Calculated properties

With PET-OMat-S (machine-learned potential), we obtain for CoTe5 (No. 10) (external pressure of 3 GPa) a wavenumber of the lowest-lying optical phonon at the Brillouin zone centre (negative if imaginary) of -55.95 cm⁻¹.
Calculations on Ca2Br7Cl (P1) with GGA-PBEsol yield an average ε_∞ of 5.277 and a n_avg (long-wavelength limit, mean over directions) of 2.297.
Calculations on C10H14B2Cl4N2O4Pd (No. 2) with r2SCAN+rVV10 yield a mean net atomic charge of N from Bader analysis of -1.37 e, a mean net atomic charge of H from Bader analysis of 0.33 e, a mean net atomic charge of Pd from Bader analysis of 0.65 e, a mean net atomic charge of B from Bader analysis of 2.31 e, a mean net atomic charge of C from Bader analysis of 0.07 e and a mean net atomic charge of O from Bader analysis of -1.42 e.
With r2SCAN with hybrid band edges, we obtain for amorphous Ge0.7Y0.3O1.85 on GaN (remark: a learned potential made the glass; this method failed a lab check: barrier for electrons) an electron injection barrier of 1.374 eV.
Calculations on Pt2FeMn (No. 123) with r²SCAN yield a Mn 3d orbital occupancy per atom of 5.5, an occupied Mn 3d band center relative to the Fermi level of -3.27 eV, a Fe 3d orbital occupancy per atom of 6.5, an occupied Fe 3d band center relative to the Fermi level of -3.44 eV, a Pt 5d orbital occupancy per atom of 9.1 and an occupied Pt 5d band center relative to the Fermi level of -3.76 eV.
Calculations on BGaAl3As5 (No. 44) with DFT-LDA yield a calculated band-gap energy of 0.75 eV.
Calculations on CdCl2-type MgCl2 (absolute temperature 300 K) with r2SCAN+rVV10 yield a lattice thermal conductivity of 7.5 W/(m·K), a lattice contribution to thermal conductivity in the isotopically pure limit of 7.6 W/(m·K), a lattice thermal conductivity at a grain size of 100 nm of 5.7 W/(m·K), a lattice thermal diffusivity (D_lat) of 4.4 mm²/s, an isochoric heat capacity per unit volume of 1.71 MJ/(m³ K) and a heat-capacity-weighted relative anharmonic linewidth (% of phonon frequency) of 2.1.
Calculations on Zr7NiTe14 (No. 143) with r²SCAN yield a mass density of 5.91 g/cm^3, an atomization energy per atom of 4.49 eV/atom and a D(E_F) of 0.10 per eV per atom.
Calculations on CuGaTe2(103) [I-42d]/AgInS2(103) [I-42d] with r2SCAN+rVV10 (remark: not checked against measurements) yield a hole barrier from the film into the substrate of 0.99 eV and an electron barrier from the substrate into the film of 0.81 eV.
With HSE, we obtain for the (20-1) surface of BaTe2F10 (C2/c) (ending in 2 F over F, from the bulk band edges) a VBM depth below vacuum of 8.97 eV.
With r²SCAN, we obtain for GaRhTh (No. 189) a C11 of 167 GPa, a C12 of 85.9 GPa, a C13 of 114 GPa, a C33 of 203 GPa and a C44 of 46.8 GPa.
Calculations on the Al 2p3/2 core level of Ga3AlO6 (R-3) with HSE yield a binding energy with respect to the top of the valence band of 70.87 eV.
Calculations on the (001) FeCu2Ba2F12 surface (No. 2) (a half-occupied layer of F termination above a half-occupied layer of F and Cu) with r²SCAN yield a mean of the two principal surface stresses (tension positive) of 0.9 N/m.
Calculations on Ga2Sr3O6 (No. 167) with HSE yield an enthalpy of formation of -2.48 eV/atom.
Calculations on TiGeTe6 (No. 12) (absolute temperature 300 K) with r2SCAN+rVV10 yield a lattice thermal conductivity of 1.7 W/(m·K), a lattice contribution to thermal conductivity in the isotopically pure limit of 1.7 W/(m·K), a lattice thermal conductivity at a grain size of 100 nm of 1.2 W/(m·K), a lattice thermal diffusivity (D_lat) of 1.2 mm²/s, an isochoric heat capacity per unit volume of 1.34 MJ/(m³ K) and a heat-capacity-weighted relative anharmonic linewidth (% of phonon frequency) of 2.0.
Calculations on CuGaGeS4 (I-4) with ensemble Monte Carlo (on r2SCAN's valleys corrected by HSE06) yield an electron drift velocity under an applied field of 100 kV/cm of 0.73 10⁷ cm/s.
With r²SCAN, we obtain for TaVSn (Cmcm) a net magnetic moment μ of 0.00 Bohr magnetons per atom.
With r2SCAN with spin–orbit coupling, we obtain for negative charge carriers (e⁻) in Na2P2S6 (No. 11) a S at carrier concentration 1e+18 cm⁻³ and T = 600 K of -715 uV/K, a S at carrier concentration 1e+19 cm⁻³ and T = 600 K of -516 uV/K, a S at carrier concentration 1e+20 cm⁻³ and T = 600 K of -318 uV/K and a S at carrier concentration 1e+21 cm⁻³ and T = 600 K of -125 uV/K.
With r²SCAN, we obtain for AlAuLa2 (No. 123) a real dielectric function ε_1(633 nm) of -6.4 and an ε_2 at 633 nm of 22.
With HSE, we obtain for YP5 (P21/m) (+3% uniaxial strain along [100], other dimensions held) a calculated band-gap energy of 0.71 eV.
Calculations on InK2CsCl4 (No. 10) with TASK yield an electron band mass of 1.12 m_e.
Calculations on TlScF6 (No. 148) with ωB97X yield a calculated direct band gap of 11.61 eV.
Calculations on the (101) Sc3Y4 surface (No. 139) (6.8 Å thick film) with vdW-DF yield a work function Φ of 2.31 eV.
Calculations on C16H8N2 (No. 2) with DFT-LDA yield a calculated direct band gap of 1.566 eV.
With r²SCAN, we obtain for V8Ti (No. 139) a R at λ = 450 nm of 58 %, a R at λ = 550 nm of 59 %, a R at λ = 633 nm of 59 % and a R at λ = 650 nm of 59 %.
With r2SCAN+rVV10, we obtain for CsCl(110) [Pm-3m] with a MnPt(001) [P4/mmm] overlayer, fit 2 a closest atomic contact across the interface of 2.63 Å.
With r²SCAN, we obtain for TlCuGaF6 (C2) an enthalpy of formation of -2.34 eV/atom.
Calculations on CdHgCs2Cl6 (No. 225) with r2SCAN+rVV10 yield a zz component of the Cs electric-field-gradient tensor in its principal axis system of 0.00 ×10²¹ V/m², a zz component of the Cl electric-field-gradient tensor in its principal axis system of 14.5 ×10²¹ V/m², an asymmetry parameter of the electric field gradient at Cl of 0.00, an absolute value of the nuclear quadrupole coupling constant of chlorine of 28.6 MHz and a highest zero-field quadrupole resonance frequency of the Cl nuclei of 14.3 MHz.
Calculations on amorphous As31Ge24Se37Te8 with r2SCAN+rVV10 (remark: a learned potential made the glass) yield a harmonic c_V at 100 K of 0.213 J g⁻¹ K⁻¹, a harmonic c_V at 150 K of 0.256 J g⁻¹ K⁻¹, a harmonic c_V at 200 K of 0.277 J g⁻¹ K⁻¹, a harmonic c_V at 250 K of 0.289 J g⁻¹ K⁻¹, a harmonic c_V at room temperature of 0.295 J g⁻¹ K⁻¹ and a harmonic c_V at 400 K of 0.302 J g⁻¹ K⁻¹.
Calculations on C28H18N4O8Zn2 (No. 2) with r2SCAN+rVV10 yield a C 2p orbital occupancy per atom of 2.7, a VBM-referenced center of mass of the occupied C 2p partial DOS of -4.63 eV, an O 2p orbital occupancy per atom of 4.8 and a VBM-referenced center of mass of the occupied O 2p partial DOS of -2.96 eV.
With r2SCAN+U, we obtain for NaCoF4 (P21/c) a mean combined spin moment of each Co atom and the polarization it induces of 4 μB.
With r2SCAN+rVV10, corrected for spin-orbit coupling, we obtain for demicheleite-(I) (BiSI) an enthalpy of formation of -0.40 eV/atom. Experiment gives it a formation enthalpy of -120 kJ/mol (at 298 K, by electromotive force measurements).